Computed values

r2SCAN+U gives Ba2GdNpO6 (space group Fm-3m) a number of 5p electrons per barium atom in filled states of 5.9, a mean energy of the filled barium 5p states measured from the valence band edge of -13.06 eV, a number of 5d electrons per gadolinium atom in filled states of 1.3, a mean energy of the filled gadolinium 5d states measured from the valence band edge of -3.89 eV, a number of 4f electrons per gadolinium atom in filled states of 7.1 and a mean energy of the filled gadolinium 4f states measured from the valence band edge of -3.17 eV.

DFT (LDA) gives In2O2Te (space group I4/mmm) (constrained to the Bi2O2Te lattice) a near-Fermi-level density of states (DOS, window half-width ≈ 0.2 eV) of 0.479 states/eV per atom.

DFT-r2SCAN gives a (001) slab of FeGa4Al (space group I4/mcm) (Al termination above 2 Ga and, on the other side, 2 Ga termination above Fe) an average surface energy of 1.14 J/m2 and a mean direction-averaged surface stress (tensile positive) of 0.8 N/m.

DFT-r2SCAN predicts that Ba2InPuO6 (space group P-1) has a NV (300 K) of 1.5e+20 per cm³, a splitting between the top valence band and the next same-spin band of 0.05 eV and a magnitude of the VBM offset between spin channels of 0.95 eV.

DFT-r2SCAN gives LaScGa2 (space group Fm-3m) an avg. Bader charge (La) of 1.15 e, an avg. Bader charge (Sc) of 1.40 e and an avg. Bader charge (Ga) of -1.27 e.

DFT-r2SCAN predicts that Ba4PdZn3 (space group Pmm2) has an abs. cross section per particle volume (small sphere in water, 400–700 nm) of 33 μm²/μm³ and an abs. cross section per particle volume (small sphere in water, 700–1350 nm) of 6.8 μm²/μm³.

DFT-r2SCAN gives Fe2GaAl (space group I4/mmm) an E_f of -0.1 eV/atom.

an optimally tuned hybrid with spin-orbit coupling gives cubic cesium silver bismuth bromide (r2SCAN+rVV10 optimized structure) a calculated energy band gap of 2.6 eV. Experiment gives Cs2AgBiBr6 (Fm-3m) a band gap of 1.95 eV (double perovskite, diffuse reflectance).

HSE06+SOC gives holes in ScB3O6 (space group C2) a thermoelectric power (TEP) at 600 K with doping of 1e+18 per cubic centimetre of 691 μV/K, a thermoelectric power (TEP) at 600 K with doping of 1e+19 per cubic centimetre of 493 μV/K, a thermoelectric power (TEP) at 600 K with doping of 1e+20 per cubic centimetre of 297 μV/K and a thermoelectric power (TEP) at 600 K with doping of 1e+21 per cubic centimetre of 117 μV/K.

r2SCAN+rVV10 with HSE06 band edges gives CaO(100) [Fm-3m] on a Sr4P2O(001) [I4/mmm] substrate a valence band step from Sr4P2O to CaO of -2.49 eV and a conduction band step from Sr4P2O to CaO of 0.913 eV.

r2SCAN+rVV10 predicts that C11H9N3O4 (space group P21/m) has a distance to the convex hull of 232 meV per atom, an atomization energy per atom of 5.17 eV/atom and a mass per unit volume of 1.64 g/cm3.

DFT-r2SCAN predicts that HfNiCu (space group I4mm) has an interband ε2 at 3 eV of 18 and an interband ε2 at 5 eV of 11.

DFT-HSE06 gives BiGaWO6 (space group P-31c) a calculated energy band gap of 2.6 eV.

r2SCAN+rVV10 gives cadmium selenide (CdSe) (space group P42/mnm) (remark: has imaginary modes) a lowest phonon frequency ω_min (imaginary shown as negative) of -8 cm-1, a max. phonon frequency of 221 cm-1 and a highest zone-center longitudinal optical phonon frequency of 221 cm-1. Experimentally, CdSe (wurtzite, P63mc) has a zone-centre LO phonon of 211 cm⁻¹ (single crystal, A1).

DFT-PBEsol gives a (110) slab of V3AsN (space group Cmcm) (film 8.8 angstroms in thickness) a calculated energy band gap of 0.0 eV. In the lab, bulk V3AsN (filled Re3B type, Cmcm) shows a band gap of 0 eV (a metal, no gap).

DFT-HSE06 gives alpha-magnesium bismuthide (space group P-3m1) a B0 of 41 GPa. In experiments on Mg3Bi2 (P-3m1), the bulk modulus is 38.4 GPa (resonant ultrasound spectroscopy).

DFT-r2SCAN predicts that GdNi4B (space group P6/mmm) has a net spin moment of 1.2 μ_B/atom. In the lab, it shows a saturation moment per atom of 1.07 μB.

DFT-HSE06 predicts that RhSnTe (space group P21/c) has an E_f of -0.7 eV/atom.

DFT-r2SCAN predicts that Hf2Ni2Pt (space group P4/mbm) has a real part of the dielectric function at 633 nm of -1.7 and an imaginary part of the dielectric function at 633 nm of 16.

DFT-HSE06 gives MgCd2Hg2S5 (space group R3m) (at p = 8 GPa) a calculated energy band gap of 1.6 eV.

r2SCAN+rVV10 predicts that Ag3BiTe4 (space group I-42m) has an E_f of 0.0 eV/atom.

r2SCAN+rVV10 gives Ta4SiBi2 (space group I4/mcm) (no spin) an E_f of -0.1 eV/atom.

r2SCAN+rVV10 predicts that Ba2PdBi2 (space group C2/m) has a R(450 nm) of 41 %, a R(550 nm) of 42 %, a R(633 nm) of 38 % and a R(650 nm) of 37 %.

r2SCAN+rVV10 with HSE06 band edges gives a Cl atom occupying an O lattice site in LiTlHPO3 (space group C2) (4c site (0.15, 0.56, 0.59), in equilibrium with the host's decomposition products) a formation energy (EF = Eg/2) of 1.92 eV.